Atomic electron affinity
- germanium: 1.23 eV
- scandium: 0.18 eV
- yttrium: 0.31 eV
- tin: 1.11 eV